Computed values

With PET-OMat-S (machine-learned potential), we obtain for zirconium tungsten germanide (ZrWGe2) in P-6m2 a softest optical mode frequency at q = 0 (negative if unstable) of 122.2 cm^-1. With DFT-PBEsol, we obtain for ErNb4C5 in R-3m a ΔHf of -0.59 eV atom⁻¹. Calculations on As1 Na1 S2 in Fdd2 with DFT-PBEsol yield an optical permittivity ε_opt of 8.91, a wavenumber of the lowest optical phonon at the Γ point of -18 cm^-1 and a max. Gamma-point phonon frequency (incl. LO/TO splitting) of 342 cm^-1. In the lab, TiSi2 (Fddd) shows a formation enthalpy of -160 kJ/mol, or -0.554 eV/atom (mass spectrometry). With DFT-PBEsol, we obtain for C49 titanium disilicide a ΔHf of -0.67 eV atom⁻¹. With SevenNet-0 (machine-learned potential), we obtain for AlZrC2 in R-3m a G_Hill of 107.1 GPa, a polycrystalline Young's modulus (Hill) of 270.0 GPa, a C11 of 421.8 GPa, a C12 of 159.7 GPa, a C13 of 86.44 GPa and a C33 of 257.8 GPa. Calculations on magnesium rhodium hydride (Mg4Rh2H11) in P4mm with anisotropic Eliashberg theory in PBEsol yield a superconducting transition temperature from anisotropic Eliashberg theory of 9.7 K. Calculations on an ultrathin sheet of Mo2 S4 Se2 W1 in Cm (2L) with SevenNet-l3i5+D3(BJ) (machine-learned potential) yield a cleaving energy of 0.57 J m⁻². With DFT-r2SCAN, we obtain for La3CuSnS7 in P63 (remark: without LO-TO splitting) an ω_max(Γ) of 385 cm^-1. With PET-OMat-S (machine-learned potential), we obtain for rutile germanium oxide (+0.5% (001) biaxial strain) a total energy per atom referenced to zero strain of 0.456 meV atom⁻¹ and an average in-plane normal stress (+ tensile, − compressive) of 1.475 GPa. With DFT-PBE, we obtain for Al1 In1 P1 Sb1 in R3m a ρ_calc of 4.334 g/cm^3, a mean NN distance of 2.510 Å, a unit-cell edge length a of 4.314 Å, a length of lattice vector c of 21.00 Å and a mean first-shell distance at the P site of 2.375 Å. With DFT-PBEsol, we obtain for calcium rhodium silicide (CaRhSi2) in Cmcm a ρ_calc of 4.64 g/cm^3 and a total DOS at the Fermi energy of 0.44 per eV per atom. Calculations on rock-salt yttrium mononitride with r2SCAN+rVV10, averaged at 300 K yield an avg. mh* of 0.50 m0. Calculations on lanthanum nickel antimonide (La3Ni3Sb4) in I-43d with a learned potential, at 300 K with vibrations, on a structure that the potential relaxed and DFT didn't yield a MLIP atomic volume at room temperature with phonon contributions of 23.02 Å3/atom. With r2SCAN+U, we obtain for yttrium copper titanium oxide (Y2CuTiO6) in P-6m2 a ρ_calc of 5.06 g/cm^3, a signed distance to the hull of all other phases (positive above) of 180 meV atom⁻¹ and a total DOS at the Fermi energy of 0.13 per eV per atom. Calculations on scheelite hafnium germanate (at a pressure of 10 GPa) with DFT-r2SCAN yield a ΔV/V0 of -3.760 %. Calculations on S1 Te3 Zr4 in P-6m2 with DFT-r2SCAN yield a ΔHf of -1.19 eV atom⁻¹. Calculations on Hf4Mo3Pt in Im-3m with DFT-PBE yield a total magnetic moment per atom of 0.00 μ_B/atom. Experiment gives Sn (Fd-3m) a C11 of 69.1 GPa (α (diamond cubic)), a C12 of 29.3 GPa (semiconducting form) and a C44 of 36.2 GPa (gray tin). Experiment gives Sn (tetragonal, I41/amd) a shear modulus of 20.38 GPa (polycrystal). Experiment gives Sn (β, I41/amd) a Young's modulus of 49.9 GPa (293 K). With DFT-PBEsol, we obtain for α-Sn in Fd-3m an electronic DOS in a window of about ±0.2 eV centered on the Fermi energy of 0.068 states/eV per atom, a G_Hill of 21.77 GPa, a polycrystalline Young's modulus (Hill) of 55.72 GPa, a C11 of 62.62 GPa, a C12 of 31.97 GPa and a C44 of 27.54 GPa. Experimentally, Zr (P63/mmc) has a = 3.231, c = 5.148 Å and a density of 6.5 g/cm³ (α, hcp, 298 K). With DFT-PBEsol, we obtain for α-zirconium in P63/mmc a unit-cell edge length a of 3.181 Å, a length of lattice vector c of 5.124 Å, a ρ_calc of 6.745 g/cm^3 and a mean NN distance of 3.152 Å. Calculations on yttrium zirconium oxide (Y2ZrO5) in Cmc21 with DFT-HSE06 yield a computed band-gap energy of 6.16 eV. Measurements on unstrained MgCl2 (R-3m) find a band gap of 9.2 eV. With HSE06@PBE, we obtain for β-magnesium dichloride (+0.5% (0001) biaxial strain) a computed band-gap energy of 6.86 eV. In experiments on Au (Fm-3m) at ambient pressure, the electron–phonon coupling constant is 0.13 (femtosecond pump-probe reflectivity). With DFT-r2SCAN, we obtain for fcc gold (at a pressure of 8 GPa) a λ of 0.161 and a conduction-electron mean free path at room temperature of 40.29 nm. Calculations on indium aluminum antimonide (InAlSb2) in P-4m2 with DFT-PBEsol yield a volume per atom of 31.8 Å3/atom. With PET-OMAD-S (machine-learned potential), we obtain for As1 Ga1 P1 Tl1 in R3m a ΔHf of -0.05 eV atom⁻¹.